Computed values

With r2SCAN, we obtain for Ca2Cu4Ga3Sn (space group P-4m2, #115) a 450 nm reflectance of 59 %, a 550 nm reflectance of 71 %, a 633 nm reflectance of 73 % and a 650 nm reflectance of 73 %.
Calculations on B19 MoRh (space group Pmma) (at 300 K) with r2SCAN yield a median v_g of heat-carrying phonons along the direction of lowest κ of 1.6 km s⁻¹ and a median relaxation time of heat-carrying phonons along the lowest-κ direction of 13 ps.
Calculations on CaYAgSe3 (space group P21/m) (at 300 K) with r2SCAN yield a lattice thermal conductivity along the a axis of 1.1 W/(m K), a lattice thermal conductivity κ_l in the b direction of 1.5 W/(m K) and a lattice part of the thermal conductivity along c of 0.96 W/(m K).
Calculations on amorphous Ge5Te80Se15 with r2SCAN+rVV10 (remark: a learned potential made the glass; this method failed its lab check; its conductivities tend to be low) yield an Allen–Feldman thermal conductivity κ_AF at 300 K of 0.137 W/(m K) and a thermal diffusivity coefficient at 300 K of 0.120 mm²/s.
With r2SCAN with spin–orbit coupling, we obtain for negative charge carriers (e⁻) in RbC4N5 (space group P2_1/c, #14) (remark: The electrons are so heavy that they may hop rather than move in bands, which the calculation assumes) a Seebeck coefficient S at T = 900 K and doping concentration 1e+18 cm⁻³ of -760 μV/K, a Seebeck coefficient S at T = 900 K and doping concentration 1e+19 cm⁻³ of -561 μV/K, a Seebeck coefficient S at T = 900 K and doping concentration 1e+20 cm⁻³ of -362 μV/K and a Seebeck coefficient S at T = 900 K and doping concentration 1e+21 cm⁻³ of -159 μV/K.
With r2SCAN with HSE06 band edges, we obtain for a Cl substitutional on O (Cl_O) in barium metaniobate (BaNb2O6) (space group Pbam, #55) (4h site at (0.2, 0.54, 0.5)) (remark: further charges may be stable) a zero-phonon transition energy for hole capture by the q = 0 defect of 3.59 eV, a lattice reorganization energy λ (h⁺ capture, initial q = 0) of 0.73 eV, a mean phonon energy ħω for hole capture at q = 0 of 89 meV, a lower bound on the Huang–Rhys factor S for hole capture in charge state 0 of 8.2, a classical activation barrier to radiationless hole capture at a centre of charge 0 of 2.82 eV and a PL peak position for radiative hole capture by the 0 charge state of 2.86 eV.
Calculations on La2Co4GaAl (space group P-3m1, #164) with r2SCAN yield an average Bader volume per La atom of 25.8 Å^3, an average Bader volume per Co atom of 18.6 Å^3, an average Bader volume per Ga atom of 19.6 Å^3 and an average Bader volume per Al atom of 11.8 Å^3.
Calculations on Gd3ONSe2 (space group C2/m, #12) with r2SCAN shifted to the HSE06 gap yield a static refractive index n(0) of 2.47, a high-frequency relative permittivity of 6.09, a refractive index at 589 nm of 2.62, a long-wavelength birefringence of 0.055, a birefringence (λ = 589 nm) of 0.074 and an Abbe number of 12.
Calculations on LaSc2MgPd4 (space group R-3m, #166) with r2SCAN (remark: metallic, and in good metals electrons carry most of the heat) yield a Pugh's ductility index (B/G) of 3.02, a longitudinal acoustic velocity of 4.03 km s⁻¹, a transverse acoustic velocity of 1.93 km s⁻¹, an average speed of sound of 2.17 km s⁻¹, a θ_Debye of 239 K and a minimum lattice thermal conductivity of 0.60 W/(m K).
Calculations on a Sb substitutional on Sn (Sb_Sn) in TlI-type tin(II) sulfide with HSE06 (remark: By its imaginary polar vibration the perfect crystal would distort at 0 K, and these numbers are for the undistorted form) yield a trap level E_t − E_v (+1/0) of 0.56 eV and a donor ionization energy (+1/0) of 0.00 eV.
With r2SCAN, we obtain for ScNi6Ge6 (space group P6/mmm) a first-neighbor distance r(Ni–Ge) of 2.41 Å, a Ge–Ge nearest-neighbor distance of 2.44 Å and a first-neighbor distance r(Sc–Ge) of 2.64 Å.
Calculations on PtAg3 (space group Pm-3m, #221) with PBEsol with spin–orbit coupling yield a TCR at 300 K of 0.35 % per K, a resistivity ρ at T = 77 K of 0.61 μΩ·cm, a resistivity of a 8 nm nanowire along the most favorable of the three axes at 300 K of 15 μΩ·cm, a current-weighted MFP at 300 K of 35 nm, a τ_Drude (300 K) of 34 fs and an electronic part of the thermal conductivity at 300 K derived from the electrical resistivity via the W–F law of 230 W/(m K).
Calculations on Er2Sn2O7 (space group Fd-3m) (at 300 K) with r2SCAN yield a median free path of the heat carriers of 52 nm, a median phonon group velocity (heat-carrying modes) of 3.3 km s⁻¹ and a median relaxation time τ of the heat carriers of 11 ps.
Calculations on the (110) face of ZnBeO2 (space group Pna2_1, #33) with r2SCAN yield a surface energy of 1.33 J/m2.
Calculations on La3MgN (space group Cmmm, #65) with r2SCAN+rVV10 yield an abs(C_Q) for N of 0.077 MHz and a max. NQR freq. (N) of 0.064 MHz.
With r2SCAN+rVV10, we obtain for C18H17N3O2 (space group P-1) an energy above hull (E_hull) of 288 meV atom⁻¹, an atomization energy per atom of 4.98 eV atom⁻¹ and a crystallographic density D_x of 1.36 g/cm3.
With r2SCAN+rVV10, we obtain for cesium tetrathioarsenate (Cs3AsS4) (space group I-43m, #217) a ΔH_f of -1.03 eV atom⁻¹.
With r2SCAN, we obtain for Fe2IrGa (space group F-43m, #216) an electron occupation of the 3d subshell per iron atom of 6.7, an E_F-referenced center of mass of the occupied Fe 3d partial DOS of -2.79 eV, an electron occupation of the 5d subshell per iridium atom of 8.1, an E_F-referenced center of mass of the occupied Ir 5d partial DOS of -3.38 eV, an electron occupation of the 4s subshell per gallium atom of 1.2 and an E_F-referenced center of mass of the occupied Ga 4s partial DOS of -7.97 eV.
With r2SCAN, we obtain for Ti2MoSn (space group Cmcm) a plasma frequency of 2.01 eV, an rms band velocity at the Fermi level of 2.87 ×10⁵ m/s, a ρ_0λ product of 36.7 ×10⁻¹⁶ Ω m², a minimum unscreened plasma frequency of 1.79 eV, a largest principal value of ω_p of 2.20 eV and an electrical resistivity times electron mean free path (ρ·λ) for transport along the best axis of 31.1 ×10⁻¹⁶ Ω m².
With r2SCAN+D4, we obtain for chalcostibite copper antimony disulfide a ΔH_f of -0.33 eV atom⁻¹. Experimentally, CuSbS2 (Pnma) has a formation enthalpy of -126.9 kJ/mol (powder, 298 K, EMF with a Cu+ solid electrolyte).
Calculations on BiU3N4 (space group P4/mmm, #123) with HSE06 yield a calculated energy band gap of 0.00 eV.
Calculations on HfPd5Sn (space group P4/mmm) with r2SCAN yield a perceptual lightness L* of 83, a CIELAB a* (+ red, − green) of -1, a b* value of 3 and a C* of 3.
With r2SCAN, we obtain for half-Heusler MgAuSn (space group F-43m) a ΔH_f of -0.47 eV atom⁻¹.
Calculations on CuAsS2 (space group Pna2_1, #33) with HSE06 yield a calculated energy band gap of 1.12 eV.